Calculated properties

1. In5NaSe8 (P-42m): r2SCAN+rVV10 cell volume per atom 29.9 Å³/atom
2. PdMg4Sb (C2/c): r²SCAN cell volume per atom 22.4 Å³/atom
3. Ba2SmInSe5 (Cmc21): revPBE cell volume per atom 32.4 Å³/atom [experiment: volume 29.67 Å³/atom (153 K, diffraction)]
4. KAu4Sn2 (I-4c2): r²SCAN cell volume per atom 23.6 Å³/atom [experiment: volume 22.86 Å³/atom (diffraction)]
5. Ti3Sn (Pm-3m): HISS cell volume per atom 17.8 Å³/atom
6. Sc3SBr7 (P3m1): r2SCAN+rVV10 cell volume per atom 28.1 Å³/atom
7. Pd2La2Ge (C2/c): r²SCAN cell volume per atom 22.6 Å³/atom
8. AlBa2SbO6 (Fm-3m): HSE cell volume per atom 12.6 Å³/atom
9. ordered Cs0.5K0.5TlPb (P4mm): HISS cell volume per atom 39.8 Å³/atom
10. Sb1.533Bi0.467Te3 (R-3m), randomly substituted solid solution: r2SCAN+rVV10 cell volume per atom 33.3 Å³/atom
11. NiB4 (R-3m), -1% biaxial strain in the (0001) plane: SG4 cell volume per atom 7.1 Å³/atom
12. Sr2CoO4 (P21/c): r2SCAN+U cell volume per atom 14.9 Å³/atom